At the r²SCAN level, In3HfTi12 (space group Imm2) (at 1.5 gigapascals) shows an a of 5.931 Å, a unit-cell edge length b of 9.515 Å, a c of 10.19 Å, a theoretical density of 6.337 g/cm³, a mean NN distance of 2.902 Å and a minimum distance from Hf to its nearest neighbors of 2.923 Å.
When AlCuCOCl4 (P-1) is measured, a = 6.875, b = 7.009, c = 8.736 Å (single crystal, 298 K, single-crystal X-ray diffraction, on the paper's own axes). According to r2SCAN+D3(BJ), AlCuCOCl4 (space group P-1) has an a of 6.692 Å, a unit-cell edge length b of 6.909 Å, a c of 8.486 Å, a theoretical density of 2.355 g/cm³, a mean NN distance of 1.847 Å and an average distance from Cu to the nearest atom of 1.801 Å.
According to r2SCAN+rVV10, SrB2F8 (space group P-3m1) has an a of 5.799 Å, a c of 4.656 Å, a theoretical density of 3.198 g/cm³ and a mean NN distance of 1.493 Å.
According to HSE, VRb2F4 (space group I4/mmm) (+1% (001) biaxial strain) has an a of 4.231 Å, a c of 13.87 Å, a theoretical density of 3.985 g/cm³, a mean NN distance of 2.303 Å, a minimum distance from V to its nearest neighbors of 2.082 Å and a longest V–neighbour distance in the first coordination sphere of 2.115 Å.